Computed values

r2SCAN+rVV10 gives orthorhombic Ag$_{2}$Cs$_{2}$IBr$_{3}$ [Pmma] a theoretical energy band gap of 2.50 eV. DFT-r2SCAN predicts that TiSnO4 [I41md] has a volume per atom of 11.3 Å³ per atom. DFT-PBEsol predicts that tetragonal NbSiC$_{2}$ [P-4m2] has a lowest Γ-point phonon frequency excluding acoustic modes (imaginary reported as negative) of 188.3 1/cm. DFT-PBE predicts that cubic perovskite CsCaF3 [Pm-3m] has a Hill-averaged Poisson ratio of 0.260, a polycrystalline longitudinal sound velocity of 4.575 km s⁻¹, a transverse sound velocity v$_{t}$ of the polycrystalline aggregate of 2.605 km s⁻¹ and a Debye temperature derived from elastic moduli of 322.2 K. DFT-r2SCAN gives LaPt3B [P4mm] a mass density of 14.55 g/cc, an energy above the convex hull of competing phases of -46 meV atom⁻¹, an energy of cohesion of 6.41 eV atom⁻¹ and a DOS at the Fermi level of 0.11 per eV per atom. DFT-r2SCAN gives monoclinic BeMgB$_{2}$O$_{5}$ [P2$_{1}$/c] an E$_{form}$ of -2.77 eV atom⁻¹. r2SCAN+rVV10 predicts that tetragonal SnCdGeS$_{4}$ [I-4] has an E$_{form}$ of -0.48 eV atom⁻¹. Measurements on Ni2YSi2 (I4/mmm) find a volume of 14.97 Å³/atom (diffraction). DFT-r2SCAN gives tetragonal Ni$_{2}$YSi$_{2}$ [I4/mmm] a volume per atom of 14.8 Å³ per atom. In the lab, Fe2LuO4 (R-3m) shows a net moment of 0.414 μB/atom (a saturated moment, from the magnetisation). r2SCAN+U predicts that monoclinic Fe$_{2}$LuO$_{4}$ [Cm] has a net spin moment of 0.07 Bohr magnetons per atom. DFT-PBE predicts that orthorhombic Co$_{2}$Y$_{3}$ [Pnnm] has a net spin moment of 0.00 Bohr magnetons per atom. DFT-PBEsol predicts that PdAl [P213] has an e-ph coupling constant of 0.201 and an electronic mean free path ℓ at 300 K of 15.10 nm. WC predicts that rock-salt strontium monoselenide (+1.5% axial strain along [001] at fixed cross-section) has a directional harmonic mean hole mass ⟨1/m$_{h}$*⟩⁻¹ of 0.407 m₀. r2SCANh gives tetragonal Ga$_{2}$SbAs [I-42d] an E$_{form}$ of -0.35 eV atom⁻¹. DFT-r2SCAN gives Sr2PbO3 [C2] a net spin moment of 0.00 Bohr magnetons per atom. DFT-r2SCAN predicts that ZrPtSn [F-43m] has a volume per atom of 21.6 Å³ per atom. DFT-PBEsol gives monoclinic HfAl$_{3}$ (hafnium trialuminide) [C2/m] an electronic density of states near the Fermi level (within about 0.4 eV) of 0.274 states/eV per atom. r2SCAN+D4 predicts that YOBr [P4/nmm] has a volume per atom of 20.5 Å³ per atom. DFT-PBEsol gives TiRu3Ta2 [P-3m1] an E$_{form}$ of -0.44 eV atom⁻¹. DFT-r2SCAN gives L12 InPt$_{3}$ [Pm-3m] (-0.5% (001) biaxial strain) a resistivity–mean free path product in the basal plane of 9.336 10⁻¹⁶ Ω m², a ρ$_{0λ}$ along c of 9.877 10⁻¹⁶ Ω m², an E(ε) − E(0) of 0.667 meV atom⁻¹ and an average in-plane stress (tensile positive) of -1.316 GPa. DFT-PBEsol gives tetragonal InGaN$_{2}$ [P-4m2] a mass density of 6.627 g/cc, a mean nearest-neighbour (NN) spacing of 2.014 Å, an a-axis length of 3.337 Å, a lattice parameter c of 4.785 Å and an average nearest-neighbor distance at the 4-coordinate In site of 2.140 Å. DFT-r2SCAN gives hexagonal Nb$_{4}$CP$_{3}$ [P6$_{3}$/mmc] a mass density of 6.67 g/cc, an energy of cohesion of 6.45 eV atom⁻¹ and a DOS at the Fermi level of 0.24 per eV per atom. DFT-r2SCAN predicts that orthorhombic NbScB$_{4}$ [Cmcm] has a mass density of 5.30 g/cc, an energy above the convex hull of competing phases of -41 meV atom⁻¹, an energy of cohesion of 6.84 eV atom⁻¹ and a DOS at the Fermi level of 0.07 per eV per atom. DFT-HSE06 predicts that RbTl5S3 [Cm] has a theoretical minimum direct energy gap of 1.77 eV. DFT-r2SCAN predicts that trigonal PtRa$_{2}$ [P-3m1] has a volume per atom of 49.5 Å³ per atom. r2SCAN+rVV10 gives Ca(SCN)2 [P21/c] a mass density of 1.97 g/cc, an energy above the convex hull of competing phases of 230 meV atom⁻¹ and an energy of cohesion of 5.26 eV atom⁻¹. DFT-r2SCAN gives tetragonal Mg$_{2}$SeS [P-4m2] an E$_{form}$ of -1.55 eV atom⁻¹. DFT-r2SCAN gives monoclinic BiKO$_{2}$ [C2/c] a mass density of 6.09 g/cc, an energy above the convex hull of competing phases of -51 meV atom⁻¹ and an energy of cohesion of 3.70 eV atom⁻¹. DFT-r2SCAN predicts that V2BO4 [Pnma] has an E$_{form}$ of -2.57 eV atom⁻¹. r2SCAN+U predicts that tetragonal CrSr$_{2}$GeO$_{6}$ [P4/mmm] has a highest magnetic moment on any atom of 1.66 μB, a J$_{s}$ of 0.00 T and an energy advantage of parallel spin alignment over the best alternative arrangement of -31 meV per magnetic atom. PBEsol+DMFT at 600 K with a fixed double counting, paramagnetic predicts that cubic V$_{2}$NiS$_{4}$ [Fd-3m] (double counting: fixed, kelvin: 600) has a charge gap of the paramagnetic DMFT solution of 0.0 eV, a ratio of the DMFT effective mass to the band mass of 1.7, a γ per formula unit (DMFT) of 24.9 mJ/(mol K²), a DMFT long-time local moment along one axis in the paramagnetic state, maximum over sites of 0.7 μB and a largest instantaneous local magnetic moment along one axis from DMFT of 1.97 μB. anisotropic Eliashberg theory in PBEsol predicts that hexagonal Ca$_{3}$NaN [P6$_{3}$/mmc] has an anisotropic Eliashberg T$_{c}$ of 0.0 K. DFT-r2SCAN gives trigonal InRaGeH [P3m1] an E$_{form}$ of -0.50 eV atom⁻¹.